Simulation summary

We ran r2SCAN on Y2NiAl8 (P4/mmm) and found that its interband ε2 (0.5 eV) is 25, its interband ε2 (0.75 eV) is 26, its interband ε2 (1 eV) is 22, its interband ε2 (1.25 eV) is 19, its interband ε2 (1.5 eV) is 24 and its interband ε2 (2 eV) is 26.
We ran r²SCAN+rVV10 on amorphous Hf53Si24Al23 oxide (remark: a learned potential made the glass; this method failed its lab check; its conductivities tend to be low) and found that its Allen-Feldman thermal conductivity (100 K) is 0.344 W/(m K), its Allen-Feldman thermal conductivity (150 K) is 0.483 W/(m K), its Allen-Feldman thermal conductivity (200 K) is 0.591 W/(m K), its Allen-Feldman thermal conductivity (250 K) is 0.671 W/(m K), its Allen-Feldman thermal conductivity (400 K) is 0.810 W/(m K) and its Allen-Feldman thermal conductivity (500 K) is 0.856 W/(m K).
We ran r²SCAN+rVV10 on Mg(0001) on top of PtSe$_2$(0001) and found that its work of separation is 0.774 J/m², its shortest distance across is 2.65 Å and its contact potential is -1.08 eV.
We ran r2SCAN on Sr2CaWN4 (Pmn21) and found that its refractive indices for light polarised (along a) is 2.162, its refractive indices for light polarised (along b) is 2.128 and its refractive indices for light polarised (along c) is 2.166.
When SrAl$_2$(PO$_4$)$_2$F$_2$ (P2$_1$2$_1$2$_1$) is calculated with r2SCAN, the volume is 11.4 Å³/atom. Experimentally, it has a volume of 11.41 Å³/atom (diffraction).
We ran r²SCAN+D3(BJ) on Zr$_6$C$_3$N$_2$ (C2/m) and found that its volume is 13.7 Å³/atom.
When C8H8Fe2N8O4S2 (P-1) is calculated with r²SCAN+D3(BJ) (remark: doubtful: a label or description may not fit the structure that was computed), the computed smallest direct gap is 1.313 eV.
We ran HSE06 on the $\mathrm{Zr_{Y}}$ defect in Ba$_2$Y$_2$O$_5$ (C2/m) and found that its transition level above valence band (+1/0) is 4.31 eV and its transition level below conduction band (+1/0) is 0.04 eV.